Computed values

We ran r²SCAN on Sc3Mg13 (Amm2) and found that its volume per atom is 22.9 Å³/atom. We ran r²SCAN on rhombohedral Rh2Te3 (R-3c, #167) and found that its volume per atom is 23.2 Å³/atom. We ran r²SCAN on cubic Ce4NiSb4 (P-43m, #215) and found that its volume per atom is 30.4 Å³/atom. When rhombohedral MgNi4Al3 (R-3m, #166) is calculated with r²SCAN, the volume per atom is 12.1 Å³/atom. When rhombohedral Tl2NpW3O12 (R-3m, #166) is calculated with r2SCAN+U, the volume per atom is 16.5 Å³/atom. We ran r²SCAN on CsRbNpF6 (P-31c) and found that its volume per atom is 24.9 Å³/atom. We ran r²SCAN on KZn(CO3)F (P-6c2) and found that its volume per atom is 13.0 Å³/atom. In the lab, it shows a volume of 13.02 Å³/atom (293 K, diffraction). We ran r²SCAN on tetragonal Pt5Pd2Zn (I4/mmm, #139) (-2.4% (100) biaxial strain) and found that its volume per atom is 14.7 Å³/atom. We ran PET-MAD-S 1.6 (machine-learned potential) on tetragonal In2AlAs2Sb (I-4m2, #119) (at 4.5 GPa) and found that its volume per atom is 26.5 Å³/atom. We ran r2SCAN+U on monoclinic HfV3O9 (Cc, #9) and found that its volume per atom is 16.8 Å³/atom. When Y3Zn4Al2 (C2/m) is calculated with r²SCAN, the volume per atom is 20.4 Å³/atom. We ran r²SCAN on monoclinic Rb6Sn2O7 (P2_1, #4) and found that its volume per atom is 22.7 Å³/atom.